Simulation summary

Al3Cu [Cmmm] by PBEsol → lowest Γ-point phonon frequency excluding acoustic modes (imaginary reported as negative) 95.47 cm^-1, isotropically averaged linear thermal expansion coefficient (TEC) at room temperature 19.97 ×10⁻⁶ K⁻¹, Grüneisen constant γ at room temperature 2.312, C_p at room temperature 95.92 J/(mol K), third-law entropy at 298.15 K 120.52 J/(mol K)
TaSiAs [P4/nmm] by PET-OMAD-S (machine-learned potential) → lowest Γ-point phonon frequency excluding acoustic modes (imaginary reported as negative) 103.4 cm^-1, isotropically averaged linear thermal expansion coefficient (TEC) at room temperature 8.309 ×10⁻⁶ K⁻¹, linear thermal expansion coefficient perpendicular to the c axis at room temperature 8.847 ×10⁻⁶ K⁻¹, linear thermal expansivity along c at room temperature 7.234 ×10⁻⁶ K⁻¹, Grüneisen constant γ at room temperature 1.718, C_p at room temperature 68.07 J/(mol K)
Sc3BTl [Pm-3m] by PET-OMAD-S (machine-learned potential) → lowest Γ-point phonon frequency excluding acoustic modes (imaginary reported as negative) 89.52 cm^-1, isotropically averaged linear thermal expansion coefficient (TEC) at room temperature 8.925 ×10⁻⁶ K⁻¹, Grüneisen constant γ at room temperature 1.057, C_p at room temperature 113.15 J/(mol K), third-law entropy at 298.15 K 165.55 J/(mol K)
AlIn2P2As [I-4m2] by PBEsol → lowest Γ-point phonon frequency excluding acoustic modes (imaginary reported as negative) 55.27 cm^-1, isotropically averaged linear thermal expansion coefficient (TEC) at room temperature 4.160 ×10⁻⁶ K⁻¹, Grüneisen constant γ at room temperature 0.563, C_p at room temperature 135.06 J/(mol K), third-law entropy at 298.15 K 185.28 J/(mol K)
theta-Al2Cu [I4/mcm], at 6 GPa by PBEsol → lowest Γ-point phonon frequency excluding acoustic modes (imaginary reported as negative) 154.0 cm^-1, isotropically averaged linear thermal expansion coefficient (TEC) at room temperature 11.69 ×10⁻⁶ K⁻¹, linear thermal expansion coefficient perpendicular to the c axis at room temperature 9.438 ×10⁻⁶ K⁻¹, linear thermal expansivity along c at room temperature 16.19 ×10⁻⁶ K⁻¹, Grüneisen constant γ at room temperature 1.726, C_p at room temperature 69.27 J/(mol K) [observed: Al2Cu (I4/mcm) at ambient pressure: linear thermal expansion coefficient = 16.1 10⁻⁶/K, heat capacity = 73.56 J/(mol K) (290 to 373 K, mean over 17-100 C)]
TiBeSi [P63/mmc] by PET-OMAD-S (machine-learned potential) → lowest Γ-point phonon frequency excluding acoustic modes (imaginary reported as negative) 245.8 cm^-1, isotropically averaged linear thermal expansion coefficient (TEC) at room temperature 7.837 ×10⁻⁶ K⁻¹, Grüneisen constant γ at room temperature 1.037, C_p at room temperature 57.33 J/(mol K), third-law entropy at 298.15 K 50.73 J/(mol K)
AlScN2 [P3m1] by PET-OMAD-S (machine-learned potential) → lowest Γ-point phonon frequency excluding acoustic modes (imaginary reported as negative) 199.3 cm^-1, isotropically averaged linear thermal expansion coefficient (TEC) at room temperature 2.868 ×10⁻⁶ K⁻¹, Grüneisen constant γ at room temperature 0.588, C_p at room temperature 69.36 J/(mol K), third-law entropy at 298.15 K 56.72 J/(mol K)
Al3PAs2 [I-4m2] by PBEsol → lowest Γ-point phonon frequency excluding acoustic modes (imaginary reported as negative) 88.47 cm^-1, isotropically averaged linear thermal expansion coefficient (TEC) at room temperature 3.567 ×10⁻⁶ K⁻¹, Grüneisen constant γ at room temperature 0.505, C_p at room temperature 129.96 J/(mol K), third-law entropy at 298.15 K 153.24 J/(mol K)
Li2PtIn [F-43m] by PET-OMAD-S (machine-learned potential) → lowest Γ-point phonon frequency excluding acoustic modes (imaginary reported as negative) 134.7 cm^-1, isotropically averaged linear thermal expansion coefficient (TEC) at room temperature 16.36 ×10⁻⁶ K⁻¹, Grüneisen constant γ at room temperature 1.602, C_p at room temperature 91.84 J/(mol K), third-law entropy at 298.15 K 128.24 J/(mol K)
alpha-alane (AlH3) by PET-OMAD-S (machine-learned potential) → lowest Γ-point phonon frequency excluding acoustic modes (imaginary reported as negative) 273.5 cm^-1, isotropically averaged linear thermal expansion coefficient (TEC) at room temperature 6.608 ×10⁻⁶ K⁻¹, linear thermal expansion coefficient perpendicular to the c axis at room temperature -14.71 ×10⁻⁶ K⁻¹, linear thermal expansivity along c at room temperature 49.25 ×10⁻⁶ K⁻¹, Grüneisen constant γ at room temperature 0.299, C_p at room temperature 41.20 J/(mol K) [observed: heat capacity = 9.61 cal/(mol K) (hexagonal, 298.15 K, calorimetry)]
L10 CuNi by PET-OMAD-S (machine-learned potential) → lowest Γ-point phonon frequency excluding acoustic modes (imaginary reported as negative) 193.3 cm^-1, isotropically averaged linear thermal expansion coefficient (TEC) at room temperature 14.10 ×10⁻⁶ K⁻¹, Grüneisen constant γ at room temperature 2.253, C_p at room temperature 47.50 J/(mol K), third-law entropy at 298.15 K 57.60 J/(mol K) [observed: Cu0.5Ni0.5 (alloy, Fm-3m): heat capacity = 24 J/(mol K) (nominal 50/50 alloy)]
4H-Ag by PBEsol → lowest Γ-point phonon frequency excluding acoustic modes (imaginary reported as negative) 50.65 cm^-1, isotropically averaged linear thermal expansion coefficient (TEC) at room temperature 16.55 ×10⁻⁶ K⁻¹, linear thermal expansion coefficient perpendicular to the c axis at room temperature 14.53 ×10⁻⁶ K⁻¹, linear thermal expansivity along c at room temperature 20.61 ×10⁻⁶ K⁻¹, Grüneisen constant γ at room temperature 2.461, C_p at room temperature 25.34 J/(mol K) [observed: Ag (Fm-3m): linear thermal expansion coefficient = 19 10⁻⁶/K (>99% pure), linear thermal expansion coefficient = 19.2 10⁻⁶/K (293 K, selected literature value); Ag (fcc, Fm-3m): linear thermal expansion coefficient = 18.9 10⁻⁶/K (298 K), Grüneisen parameter = 2.4 (298 K, from expansion, compressibility and heat capacity), heat capacity = 24.8 J/(mol K)]
InCl [Cmcm] by PET-OMAD-S (machine-learned potential) → lowest Γ-point phonon frequency excluding acoustic modes (imaginary reported as negative) 26.29 cm^-1, isotropically averaged linear thermal expansion coefficient (TEC) at room temperature 43.37 ×10⁻⁶ K⁻¹, Grüneisen constant γ at room temperature 1.869, C_p at room temperature 52.74 J/(mol K), third-law entropy at 298.15 K 104.78 J/(mol K) [observed: InCl (P213): heat capacity = 51.5 J/(mol K) (298 K), standard entropy = 22.7 cal/(mol K) (298 K)]
LiAu3 [Pm-3m] by PBEsol → lowest Γ-point phonon frequency excluding acoustic modes (imaginary reported as negative) 93.40 cm^-1, isotropically averaged linear thermal expansion coefficient (TEC) at room temperature 14.55 ×10⁻⁶ K⁻¹, Grüneisen constant γ at room temperature 2.290, C_p at room temperature 97.56 J/(mol K), third-law entropy at 298.15 K 154.72 J/(mol K)
zircon-type YAsO4 [I41/amd] by PET-OMAD-S (machine-learned potential) → lowest Γ-point phonon frequency excluding acoustic modes (imaginary reported as negative) 90.10 cm^-1, isotropically averaged linear thermal expansion coefficient (TEC) at room temperature 3.956 ×10⁻⁶ K⁻¹, Grüneisen constant γ at room temperature 0.656, C_p at room temperature 112.08 J/(mol K), third-law entropy at 298.15 K 115.62 J/(mol K) [observed: heat capacity = 120.75 J/(mol K) (single crystal, 298.15 K)]
SnHfS4 [I-4] by PET-OMAD-S (machine-learned potential) → lowest Γ-point phonon frequency excluding acoustic modes (imaginary reported as negative) 69.46 cm^-1, isotropically averaged linear thermal expansion coefficient (TEC) at room temperature 26.30 ×10⁻⁶ K⁻¹, Grüneisen constant γ at room temperature 0.602, C_p at room temperature 137.88 J/(mol K), third-law entropy at 298.15 K 218.10 J/(mol K)